Computed values

* LaNiGa in C2/m: r2SCAN energy above hull 9 meV/atom, cohesive energy 4.41 eV/atom, states at Fermi level 0.50 per eV per atom, unenhanced Sommerfeld coefficient 3.54 mJ/(mol K²), density 7.19 g/cm³
* Y2ScIr4Ga3 in P-4m2: r2SCAN energy above hull 70 meV/atom, cohesive energy 5.78 eV/atom, states at Fermi level 0.52 per eV per atom, unenhanced Sommerfeld coefficient 12.3 mJ/(mol K²), density 10.75 g/cm³, formation energy with spin-orbit coupling -0.833 eV/atom
* ScAu4 in I4/m: r2SCAN energy above hull 0.0 meV/atom, cohesive energy 4.13 eV/atom, states at Fermi level 0.29 per eV per atom, unenhanced Sommerfeld coefficient 3.40 mJ/(mol K²), density 15.62 g/cm³, formation energy with spin-orbit coupling -0.597 eV/atom; vs measured: formation enthalpy = -286.5 kJ/mol, or -0.5939 eV/atom (high-temperature direct synthesis calorimetry)
* FeRh4Zn3 in Pmmm: r2SCAN energy above hull 13 meV/atom, cohesive energy 4.26 eV/atom, states at Fermi level 0.40 per eV per atom, unenhanced Sommerfeld coefficient 7.52 mJ/(mol K²), density 10.34 g/cm³
* La3Cu2Zn2As4 in P-3m1: r2SCAN energy above hull 132 meV/atom, cohesive energy 4.04 eV/atom, states at Fermi level 0.70 per eV per atom, unenhanced Sommerfeld coefficient 18.0 mJ/(mol K²), density 6.81 g/cm³
* AuSb2Se in Pmmm: r2SCAN energy above hull 107 meV/atom, cohesive energy 2.81 eV/atom, states at Fermi level 0.39 per eV per atom, unenhanced Sommerfeld coefficient 3.68 mJ/(mol K²), density 9.05 g/cm³, formation energy with spin-orbit coupling -0.045 eV/atom
* Tl3Cr2PuTe6 in C2/m: r2SCAN+rVV10 energy above hull 39 meV/atom, cohesive energy 3.37 eV/atom, states at Fermi level 0.15 per eV per atom, unenhanced Sommerfeld coefficient 4.3 mJ/(mol K²), density 7.88 g/cm³, formation energy with spin-orbit coupling -0.557 eV/atom
* Ni2GaTe3 in P-3m1: r2SCAN+rVV10 energy above hull 95 meV/atom, cohesive energy 3.60 eV/atom, states at Fermi level 0.34 per eV per atom, unenhanced Sommerfeld coefficient 4.80 mJ/(mol K²), density 7.32 g/cm³, formation energy with spin-orbit coupling -0.205 eV/atom
* Mn3Pd3Pt2 in Cmmm: r2SCAN energy above hull 6 meV/atom, cohesive energy 4.72 eV/atom, states at Fermi level 0.43 per eV per atom, unenhanced Sommerfeld coefficient 8.08 mJ/(mol K²), density 12.26 g/cm³, formation energy with spin-orbit coupling -0.542 eV/atom
* EuYbSn in P63/mmc: r2SCAN energy above hull 0.0 meV/atom, cohesive energy 3.23 eV/atom, states at Fermi level 0.98 per eV per atom, unenhanced Sommerfeld coefficient 6.93 mJ/(mol K²), density 8.15 g/cm³, formation energy with spin-orbit coupling -0.741 eV/atom
* SrRh2Sn4 in Pnma: r2SCAN energy above hull 25 meV/atom, cohesive energy 4.25 eV/atom, states at Fermi level 0.31 per eV per atom, unenhanced Sommerfeld coefficient 5.11 mJ/(mol K²), density 8.35 g/cm³, formation energy with spin-orbit coupling -0.568 eV/atom
* Co5Zn3 in Cmmm: r2SCAN energy above hull 89 meV/atom, cohesive energy 3.46 eV/atom, states at Fermi level 0.45 per eV per atom, unenhanced Sommerfeld coefficient 8.56 mJ/(mol K²), density 8.66 g/cm³
* Pt9In2Sb in P4/mmm: r2SCAN energy above hull 16 meV/atom, cohesive energy 5.24 eV/atom, states at Fermi level 0.48 per eV per atom, unenhanced Sommerfeld coefficient 13.6 mJ/(mol K²), density 17.9 g/cm³, formation energy with spin-orbit coupling -0.338 eV/atom
* Zr6CoCu in I4/mmm: r2SCAN energy above hull 31 meV/atom, cohesive energy 5.44 eV/atom, states at Fermi level 0.69 per eV per atom, unenhanced Sommerfeld coefficient 12.96 mJ/(mol K²), density 6.95 g/cm³
* ScNi4In8 in I4/mmm: r2SCAN energy above hull 126 meV/atom, cohesive energy 3.38 eV/atom, states at Fermi level 0.39 per eV per atom, unenhanced Sommerfeld coefficient 11.8 mJ/(mol K²), density 8.40 g/cm³
* Mg2FeGa3 in Cmcm: r2SCAN energy above hull 9 meV/atom, cohesive energy 2.92 eV/atom, states at Fermi level 0.28 per eV per atom, unenhanced Sommerfeld coefficient 4.02 mJ/(mol K²), density 5.34 g/cm³
* YPdAs in Pnma: r2SCAN energy above hull 0.0 meV/atom, cohesive energy 5.00 eV/atom, states at Fermi level 0.019 per eV per atom, unenhanced Sommerfeld coefficient 0.12 mJ/(mol K²), density 7.78 g/cm³
* Co16Ni13 in I-43m: r2SCAN energy above hull 98 meV/atom, cohesive energy 4.62 eV/atom, states at Fermi level 0.79 per eV per atom, unenhanced Sommerfeld coefficient 53.9 mJ/(mol K²), density 9.02 g/cm³
* Sc2Mn3RhSi4 in P-4m2: r2SCAN energy above hull 25 meV/atom, cohesive energy 4.88 eV/atom, states at Fermi level 0.35 per eV per atom, unenhanced Sommerfeld coefficient 8.3 mJ/(mol K²), density 5.21 g/cm³
* Pd3RhSe8 in R-3m: r2SCAN+rVV10 energy above hull 53 meV/atom, cohesive energy 3.72 eV/atom, states at Fermi level 0.30 per eV per atom, unenhanced Sommerfeld coefficient 8.6 mJ/(mol K²), density 6.79 g/cm³
* Ni3Pt4Ga2 in C2/m: r2SCAN energy above hull 52 meV/atom, cohesive energy 5.07 eV/atom, states at Fermi level 0.72 per eV per atom, unenhanced Sommerfeld coefficient 15.21 mJ/(mol K²), density 15.03 g/cm³, formation energy with spin-orbit coupling -0.350 eV/atom
* Ni5Zn4Al in P4/mmm: r2SCAN energy above hull 3 meV/atom, cohesive energy 3.61 eV/atom, states at Fermi level 0.37 per eV per atom, unenhanced Sommerfeld coefficient 8.8 mJ/(mol K²), density 8.32 g/cm³
* Ca2FeRh2 in Immm: r2SCAN energy above hull 19 meV/atom, cohesive energy 4.25 eV/atom, states at Fermi level 0.42 per eV per atom, unenhanced Sommerfeld coefficient 4.95 mJ/(mol K²), density 5.69 g/cm³
* Sc2ZrIr2 in P-3m1: r2SCAN energy above hull 37 meV/atom, cohesive energy 6.51 eV/atom, states at Fermi level 0.53 per eV per atom, unenhanced Sommerfeld coefficient 6.20 mJ/(mol K²), density 9.44 g/cm³, formation energy with spin-orbit coupling -0.907 eV/atom